We ran r²SCAN on ZnAlZr (No. 107) and found that its cell volume per atom is 17.4 Å³/atom.

When ZnCu$_2$B$_2$O$_6$ (No. 14) is calculated with r2SCAN+U, the cell volume per atom is 10.0 Å³/atom.

We ran HSE on ordered Hg$_{0.5}$Zn$_{0.5}$PbBi$_2$ (No. 82) and found that its cell volume per atom is 38.0 Å³/atom.

We ran r²SCAN on Cu16RuMo7O32 (P1) and found that its cell volume per atom is 12.9 Å³/atom.

We ran r²SCAN on Ni$_3$IrTi$_4$ (No. 166) (-0.8% (0001) biaxial strain) and found that its cell volume per atom is 13.7 Å³/atom.

In experiments on Au2PrSi2 (I4/mmm), the volume is 18.87 Å³/atom (diffraction). We ran MACE-MPA-0 (machine-learned potential) on Au$_2$PrSi$_2$ (No. 139) and found that its cell volume per atom is 19.7 Å³/atom.

We ran PET-OMAD-S (machine-learned potential) on WPd2Au (R-3m) and found that its cell volume per atom is 15.3 Å³/atom.

We ran MS1 on AuV$_2$Ti (No. 216) and found that its cell volume per atom is 14.9 Å³/atom.

As measured, Ir3Ti (Pm-3m) at ambient pressure has a volume of 14.36 Å³/atom (diffraction). When Cu3Au-type Ir$_3$Ti (at p = 2 GPa) is calculated with GGA-PBEsol, the cell volume per atom is 14.0 Å³/atom.

We ran r²SCAN on Ru$_2$GeP (No. 14) and found that its cell volume per atom is 14.0 Å³/atom.

We ran r²SCAN on Sn$_2$Al$_4$Y$_3$ (No. 189) and found that its cell volume per atom is 22.5 Å³/atom.

We ran PET-OMAD-S (machine-learned potential) on GaPtTiLi (No. 131) and found that its cell volume per atom is 14.2 Å³/atom.